DFT-r2SCAN gives ordered Pt3In0.75Al0.25 (space group P4/mmm, tetragonal) a plasma energy ħω_p of 4.24 eV, a root-mean-square Fermi velocity of 3.78 ×10⁵ m/s, a resistivity–mean free path product (ρλ) of 11.5 ×10⁻¹⁶ Ω m², a lowest plasma frequency ω_p of 3.69 eV, a largest intraband plasma frequency of 4.48 eV and a ρλ along the most favorable axis of 10.3 ×10⁻¹⁶ Ω m².
In the lab, SnWO4 (Pnna) shows a bulk modulus of 73.6 GPa (synchrotron powder XRD in a diamond-anvil cell). DFT-r2SCAN gives SnWO4 (space group Pnna) a pressure coefficient of the band gap dE_g/dP of -105 meV/GPa, a theoretical slope of E_g versus the natural logarithm of volume of 8.63 eV, a theoretical direct-gap volume deformation potential a_V of 7.23 eV and a bulk modulus of elasticity of 82.3 GPa.
DFT-r2SCAN predicts that Fe at infinite dilution in Zr3Zn3N (space group Fd-3m, cubic) (remark: it replaces Zn; with a chemical potential of -0.44 eV for the replaced atom) has a solution energy E_sol (elemental solute reference) of 0.30 eV.
r2SCAN + spin-orbit coupling predicts that p-type conduction in Ca3In2P4 (space group Pnnm, orthorhombic) has a Seebeck coefficient at 600 K and a carrier concentration of 1e+18 cm⁻³ of 503 μV K⁻¹, a Seebeck coefficient at 600 K and a carrier concentration of 1e+19 cm⁻³ of 311 μV K⁻¹, a Seebeck coefficient at 600 K and a carrier concentration of 1e+20 cm⁻³ of 157 μV K⁻¹ and a Seebeck coefficient at 600 K and a carrier concentration of 1e+21 cm⁻³ of 71 μV K⁻¹.
HSE06 + spin-orbit coupling gives the AlxGa1−xN (x = 0.8125)/AlxGa1−xN (x = 0.3125) heterojunction, strained to AlN (0001) a conduction band offset of Al0.3125Ga0.6875N with respect to Al0.8125Ga0.1875N of -0.691 eV, a theoretical E_g(Al0.8125Ga0.1875N) of 5.180 eV and a theoretical E_g(Al0.3125Ga0.6875N) of 3.965 eV.
DFT-PBEsol predicts that Li2CdIn (space group F-43m, cubic) (remark: without LO-TO splitting) has an ω_max(Γ) of 320 cm-1.
SevenNet-l3i5 (machine-learned potential) gives Ta3Au2 (space group I4/mmm, tetragonal) a modulus of rigidity (Hill average) of 37.59 GPa, a Young's modulus (Voigt–Reuss–Hill average) of 105.5 GPa, a C11 of 222.5 GPa, a C12 of 178.5 GPa, a C13 of 160.1 GPa and a C33 of 207.5 GPa.
DFT-r2SCAN gives Ba2PdZn6Al (space group R-3m, rhombohedral) an electric field gradient V_zz at Al of 0.88 ×10²¹ V/m², an asymmetry parameter of the electric field gradient at Al of 0.00, a size of the Al NMR quadrupolar coupling C_Q of 3.13 MHz and a highest zero-field quadrupole resonance frequency of the Al nuclei of 0.939 MHz.
DFT-HSE06 gives Zn3InGaO6 (space group R3m, rhombohedral) a magnetization M of 0.0 μB/atom.
DFT-r2SCAN predicts that KRhSnO4 (space group Imma, orthorhombic) has a hole mass along the a-axis of 3.1 m_e, a hole effective mass along [010] of 12 m_e and a hole eff. mass (c direction) of 14 m_e.
r2SCAN+rVV10 predicts that CuZn(110) deposited on Ti-ended Ti2SC(0001) has an ideal work of separation of 3.82 J m⁻², an effective work of adhesion min(W_sep, 2γ_metal) of 3.23 J m⁻², an equilibrium contact angle of 0 degrees and an interlayer distance at the interface of 2.29 Å.
r2SCAN+rVV10 predicts that an In(101)/cubic C(111) stack has a closest atomic contact across the interface of 2.29 Å.
r2SCAN+rVV10 gives RuAl(110) deposited on TiC(001) an ideal work of separation of 3.36 J m⁻², an effective work of adhesion min(W_sep, 2γ_metal) of 3.36 J m⁻², an equilibrium contact angle of 76 degrees and an interlayer distance at the interface of 1.65 Å.
DFT-r2SCAN gives LaRuGe2 (space group P2_1/m, monoclinic) a magnetization M of 0.0 μB/atom.
r2SCAN+rVV10 predicts that SrCaPbCl6 (space group P4_2nm, tetragonal) has an effective mass of holes in the a–b plane of 1.4 m_e.
r2SCAN shifted to the HSE06 gap gives LiBaAlAs2 (space group C2/m, monoclinic) a theoretical absorption onset energy minus bandgap of 0.18 eV, a direct absorption edge (α = 10 μm⁻¹) of 2.59 eV, a linear absorption coefficient (direct transitions, 589 nm) of 3.8 per μm and an ideal PCE at 0.5 μm absorber thickness (direct transitions only) of 25.7 %.